Simulation summary

When O2Te (amorphous) is measured, the optical gap is 3.44 eV. G0W0 with spin-orbit coupling predicts that γ-O2Te (P212121) has a calculated band gap E_g of 4.68 eV.
r2SCAN+rVV10 gives As2C8Hf7Nb2 (P-3m1) a density ρ of 11.05 g/cm3, an energy relative to the most stable decomposition products of 70 meV per atom, an energy of cohesion of 7.68 eV atom⁻¹ and a DOS at E_F of 0.37 per eV per atom.
r2SCAN predicts that ordered Mg0.5Hg0.5S (P-4m2) (at 300 kelvin) has a median heat-carrier speed in the most thermally conductive direction of 2.4 km/s and a κ-weighted median phonon lifetime for transport along the most conductive direction of 2.9 ps.
r2SCAN+rVV10 gives Br6HTcTl (P1) a principal component of the electric field gradient at the thallium site of -7.73 ×10²¹ V/m², an EFG asymmetry (Tl) of 0.44, a principal component of the electric field gradient at the technetium site of 7.38 ×10²¹ V/m², an EFG asymmetry (Tc) of 0.07, a Tc NQCC (absolute value) of 23.0 MHz and a maximum technetium nuclear quadrupole resonance (NQR) frequency of 3.83 MHz.
r2SCAN predicts that Al3Tb (R-3m) has an electronic density of states at the Fermi level N(E_F) of 0.31 per eV per atom.
r2SCAN predicts that NiPt2Au (P4mm) has a reflectance (λ = 450 nm) of 61 %, a reflectance (λ = 550 nm) of 68 %, a reflectance (λ = 633 nm) of 72 % and a reflectance (λ = 650 nm) of 72 %.
r2SCAN+rVV10 gives I4/mmm VNi3 (001) grown on Fm-3m NaF (100) a minimum distance across the interface d_min of 2.18 Å and an interfacial dipole energy of 3.79 eV.
r2SCAN predicts that F7PbTa (P21/m) has an E_f of -3.25 eV atom⁻¹.
In the lab, unstrained CSi (2H, P63mc) shows a refractive index of 2.6686 (at 500 nm). In the lab, unstrained CSi (P63mc) shows an electronic permittivity of 6.84 (along c, long-wavelength limit of Cauchy fit to measured indices). r2SCAN predicts that 2H-CSi ((11-20) in-plane biaxial strain of +1.6%) has a minimum optical phonon frequency ω_min at the Γ point (imaginary modes negative) of 269.3 cm-1, a mean electronic dielectric constant ε_∞ of 6.676 and a zero-frequency electronic refractive index (directional average) of 2.584.
r2SCAN+rVV10 gives Bi2Si2Zn (P3) a density ρ of 6.96 g/cm3, an energy relative to the most stable decomposition products of 78 meV per atom, an energy of cohesion of 3.20 eV atom⁻¹ and a DOS at E_F of 0.16 per eV per atom.
r2SCAN+rVV10 predicts that Fm-3m Na2O (111) grown on P63/mmc Al5C3N (0001) has an ideal work of separation (W_sep) of 0.54 J m⁻², a minimum distance across the interface d_min of 1.89 Å and an interfacial dipole energy of -2.51 eV.
r2SCAN gives As2AuSn3 (Immm) a calculated band gap E_g of 0.00 eV.
r2SCAN gives the (116) As2Pd2Pr surface (I4/mmm) an electron work function of 3.78 eV.
r2SCAN predicts that the (102) Ba2O3Sr surface (Fddd) (outermost layer a half-occupied layer of Ba2O2, subsurface BaSrO2) has a γ_surf of 0.61 J m⁻².
HSE06 predicts that Zr2MoO4(PO4)2 (Pbcn) has a calculated band gap E_g of 4.72 eV.
r2SCAN predicts that Ta-site Ti (Ti(Ta)) (site 1 of 2) in Mo3Ta4 (R-3m) (substituted fraction x = 1/16) has a substitution energy E_sub of 0.23 eV.
r2SCAN+U predicts that FeNaO8Se2 (C2/m) (at 300 kelvin) has a cubic force at classical thermal amplitudes (% of harmonic) of 16, a Γ_4ph as a percentage of Γ_total for heat-carrying phonons of 23 and an off-diagonal contribution to lattice thermal conductivity in percent of 19.
r2SCAN+rVV10 gives BiCl6Cs2In (P21/c) a mean energy of the filled indium 5s states measured from the valence band edge of -2.83 eV, an electron occupation of the 5p subshell per indium atom of 0.9, an electron occupation of the 3p subshell per chlorine atom of 5.6 and a mean energy of the filled chlorine 3p states measured from the valence band edge of -3.59 eV.
r2SCAN+U predicts that Li2NbO6U (P21/c) has an electron effective mass m_e* at 14° from the (001) normal of 1.3 m₀, an effective electron mass in the b direction of 1.4 m₀ and an electron effective mass m_e* at 14° from a of 2.1 m₀.
r2SCAN+rVV10 predicts that Cd2Cu2Se5Sn (C2) (non-spin-polarized) has an atomic volume of 25.0 Å^3/atom.
r2SCAN gives HfOs2 (P63/mmc) an electronic density of states at the Fermi level N(E_F) of 0.85 per eV per atom.
r2SCAN+U and HSE06 gives Cr3(PO4)2 (P-1) a maximum polar LO phonon wavenumber of 1208 cm-1.
r2SCAN gives CuPt3Sn (C2/c) an elastic constant C11 of 281 GPa, an elastic constant C12 of 177 GPa, an elastic constant C13 of 159 GPa, an elastic constant C22 of 249 GPa, an elastic constant C23 of 161 GPa and an elastic constant C33 of 302 GPa.
r2SCAN gives Hf2Rh9Ti (P4/mmm) an interband ε_2 at 0.5 eV of 40, an interband ε_2 at 0.75 eV of 34, an interband ε_2 at 1 eV of 55, an interband ε_2 at 1.25 eV of 47, an interband ε_2 at 1.5 eV of 37 and an interband ε_2 at 2 eV of 26.